Computed values

TaRhRu₂ (space group P4/mmm) by PET-OMat-S (machine-learned potential) → lowest ω_opt(Γ) (< 0 if imaginary) 118.0 cm⁻¹
zinc blende ZnS, (001) biaxial strain, ε = +2% by PBEsol → lowest ω_opt(Γ) (< 0 if imaginary) 269.1 cm⁻¹, directionally averaged lattice thermal conductivity κ_L at 300 K 38.13 W/m-K, κ_ph(300 K) perpendicular to the c axis 38.91 W/m-K, c-axis lattice thermal conductivity at 300 K 36.56 W/m-K, isotropic average of the lattice thermal conductivity tensor at 300 K in the absence of isotopic disorder 43.10 W/m-K [measured: unstrained ZnS (F-43m): thermal conductivity 27 W/(m K) (300 K); unstrained ZnS (sphalerite, F-43m): thermal conductivity 26.6 W/(m K); unstrained ZnS (zincblende, F-43m): thermal conductivity 26.4 W/(m K) (273 K, mineral)]
ZrCoAs (space group F-43m) by PBEsol → lowest ω_opt(Γ) (< 0 if imaginary) 222.8 cm⁻¹, average high-frequency dielectric constant 18.01, directionally averaged lattice thermal conductivity κ_L at 300 K 22.31 W/m-K, isotropic average of the lattice thermal conductivity tensor at 300 K in the absence of isotopic disorder 23.00 W/m-K, long-wavelength index of refraction (isotropic average) 4.244, Δn (n_e − n_o) 0.000
rock salt ZrN, (001) biaxial strain, ε = +2% by vdW-DF-cx → lowest ω_opt(Γ) (< 0 if imaginary) 447.6 cm⁻¹
Rh2CuAl (space group Pmm2) by MACE-MPA-0 (machine-learned potential) → lowest ω_opt(Γ) (< 0 if imaginary) 91.78 cm⁻¹
TaMoN (space group R3m) by r2SCAN → lowest ω_opt(Γ) (< 0 if imaginary) 92.59 cm⁻¹, phonon contribution to the basal-plane electrical resistivity at 300 K 50.86 μΩ-cm, c-axis electron-phonon resistivity at 300 K 47.71 μΩ-cm, electron-phonon interaction constant lambda 0.918, electronic MFP λ_e (T = 300 K) 2.257 nm
ordered Ge₀.₇₅Si₀.₂₅ (space group R3m) by r2SCAN → lowest ω_opt(Γ) (< 0 if imaginary) 74.07 cm⁻¹
LaNiAl₂ (space group Cmmm) by PBEsol → lowest ω_opt(Γ) (< 0 if imaginary) 74.90 cm⁻¹
KScTi2O6 (space group P4/mmm) by PBE → lowest ω_opt(Γ) (< 0 if imaginary) -263.3 cm⁻¹, average high-frequency dielectric constant 7.027
InAuPdSn (space group P3m1) by SevenNet-0 (machine-learned potential) → lowest ω_opt(Γ) (< 0 if imaginary) 53.97 cm⁻¹
Rb₂PtGe₂ (space group P3̄m1) by PBEsol → lowest ω_opt(Γ) (< 0 if imaginary) 18.58 cm⁻¹
Ru₃ZnN (space group Pm3̄m) by PET-OMat-S (machine-learned potential) → lowest ω_opt(Γ) (< 0 if imaginary) 51.90 cm⁻¹
IrCu2 (space group I4/mmm) by PBEsol → lowest ω_opt(Γ) (< 0 if imaginary) 130.5 cm⁻¹, phonon contribution to the basal-plane electrical resistivity at 300 K 8.285 μΩ-cm, c-axis electron-phonon resistivity at 300 K 25.63 μΩ-cm, electron-phonon interaction constant lambda 0.319, electronic MFP λ_e (T = 300 K) 7.720 nm
wurtzite CdS (space group P6₃mc) by Stillinger-Weber (force field) → lowest ω_opt(Γ) (< 0 if imaginary) 96.48 cm⁻¹
WRu2Al (space group Fm-3m) by LDA → lowest ω_opt(Γ) (< 0 if imaginary) 149.1 cm⁻¹
B2 ScAg (space group Pm-3m), +3% uniaxial strain along [001], other dimensions held by PET-OMAD-S (machine-learned potential) → lowest ω_opt(Γ) (< 0 if imaginary) 159.6 cm⁻¹